compound  space group  case  experiment  theory  remark  result
La2Ni3Si5  No. 72  -  -  r2SCAN  -  absorptive part of the interband relative permittivity at 0.5 eV 68; absorptive part of the interband relative permittivity at 0.75 eV 44; absorptive part of the interband relative permittivity at 1 eV 31; absorptive part of the interband relative permittivity at 1.25 eV 21; absorptive part of the interband relative permittivity at 1.5 eV 19; absorptive part of the interband relative permittivity at 2 eV 19
La2CoC4  Ibam  -  -  r2SCAN  -  worst-axis resistivity scaling figure of merit ρ_0 × λ 55.3 ×10⁻¹⁶ Ω m²; current spin polarization 41 %
AlZr  No. 129  -  AlZr (Cmcm): formation enthalpy -106 kJ/mol (Knudsen effusion)  RPA@r²SCAN  -  E_f -0.24 eV/atom
cubic KZnF3(100)/tetragonal Ba2ZrO4(001) interface  -  -  -  r²SCAN+rVV10  -  work of separation 2.44 J m-2; shortest distance across the interface 1.91 Å; interface dipole 1.65 eV
Ag3Au2Br8  No. 2  -  -  r²SCAN+rVV10  -  Au–Br nearest-neighbor distance 2.50 Å; Ag–Br nearest-neighbor distance 2.67 Å
Al3B3N4As2  P3m1  on the lattice of Al3B3N4P2  -  LAK  doubtful: the average over energy may be far from the value at the Fermi level itself, and can even change the other way  electronic density of states near the Fermi level (within about 0.4 eV) 0.089 states/eV per atom
TaW3  No. 123  -  -  PET-MAD-S 1.6 (machine-learned potential)  -  E_f -0.07 eV/atom
MgCu  Pm-3m  -  -  r2SCAN  -  mean net atomic charge of Mg from Bader analysis 1.55 e; mean net atomic charge of Cu from Bader analysis -1.55 e
trititanium aluminide  No. 223  -  -  PBEsol  doubtful  electronic density of states near the Fermi level (within about 0.2 eV) 1.321 states/eV per atom
VS2H  No. 160  -  -  r2SCAN  doubtful: it includes the strain energy of another functional's geometry  E_f -0.69 eV/atom
YNi3Cu2  No. 191  +1.5% (0001) biaxial strain, out-of-plane dimension fixed  -  PBEsol  -  electronic density of states near the Fermi level (within about 0.2 eV) 0.716 states/eV per atom; elastic strain energy 6.388 meV per atom; average in-plane stress (tensile positive) 4.867 GPa
B-type yttria  -  substitutional La on the Y site, Wyckoff site 4i, x = 0.14, y = 0, z = 0.49  -  r²SCAN with HSE06 band edges  -  zero-phonon line for electron capture in charge state +1 4.85 eV; Franck–Condon relaxation energy on electron trapping by the +1 charge state 1.14 eV; ⟨ħω⟩ (e⁻ capture, initial q = +1) 55 meV; S (Huang–Rhys, lower bound) for e⁻ capture at q = +1 20.6; configuration-coordinate crossing-point barrier for electron capture by the +1 charge state 3.02 eV; PL band maximum ħω_max for radiative capture of a CBM electron in charge state +1 3.71 eV
Cu3Se8  No. 148  -  -  r2SCAN  -  N(E_F) 0.77 per eV per atom
Hg2ZnO3  No. 36  -  -  r²SCAN+SOC  The undoped crystal's own electrons and holes change the coefficient by 10 μV/K or more up to 10²⁰ per cm³ at 300 K, up to 10²⁰ at 600 K and up to 10²¹ at 900 K, and the second set's often at heavier doping and lower temperature too. Those values, of which some even have their sign reversed, hang on the gap, and on giving electrons and holes the same relaxation time. r2SCAN usually makes a gap too narrow. HSE06 gives these bands a gap of 0.08 eV  intrinsic σ/τ along c at 300 K 0.71 ×10¹⁸ per Ω m s; intrinsic σ/τ along c at 600 K 2.4 ×10¹⁸ per Ω m s; intrinsic σ/τ along c at 900 K 4.9 ×10¹⁸ per Ω m s
RhIr2Al8  No. 71  -  -  r2SCAN  -  optical absorption per unit volume of a small spherical particle in water between 400 and 700 nm 13 μm²/μm³; optical absorption per unit volume of a small spherical particle in water between 700 and 1350 nm 5.8 μm²/μm³
K4MgCdSn2  No. 187  -  -  r2SCAN  -  electron occupation of the 5p subshell per tin atom 4.1; E_F-referenced center of mass of the occupied Sn 5p partial DOS -1.21 eV
Ba4RhSb  No. 15  -  -  r2SCAN  -  net magnetic moment μ 0.06 Bohr magnetons per atom
TlGa(SeO4)2  No. 12  -  -  r2SCAN  -  electric field gradient V_zz at Se -5.84 ×10²¹ V/m²; Se-site field-gradient asymmetry parameter 0.32
CaSn(CO3)2  R-3  -  -  r2SCAN  -  B/G ratio 3.10; longitudinal sound velocity 5.59 km s⁻¹; shear sound velocity 2.66 km s⁻¹; average elastic wave velocity v_m 2.99 km s⁻¹; Debye temperature 377 K; minimal lattice thermal conductivity (k_min) 1.1 W/m·K
CdIn2I2Br2  No. 12  -  -  r²SCAN+rVV10  -  in-plane electron effective mass 0.58 m_e; electron DOS mass m_de 1.3 m_e; electron effective density of states (Nc) at 300 K 3.7e+19 cm⁻³; energy distance from the lowest conduction band to the next 1.02 eV; effective hole mass 1.1 m_e; hole effective mass parallel to the layers 1.1 m_e
MnInAlSe4  I-4  -  -  r²SCAN+rVV10  without LO-TO splitting  top zone-centre optical mode 365 cm^-1
Sc2Mn3Ir  No. 12  -  -  r2SCAN  -  G 67.4 GPa; modulus of elasticity in tension 166 GPa; Poisson's ratio (μ) 0.23; density ρ 7.59 g/cm3; incompressibility K 100 GPa; universal anisotropy 0.36
Na2InGaS4  No. 38  -  -  HSE06  -  E_f -0.97 eV/atom
chalcopyrite cadmium silicon arsenide  -  -  formation enthalpy -74.5 kJ/mol  r2SCAN  -  E_f -0.20 eV/atom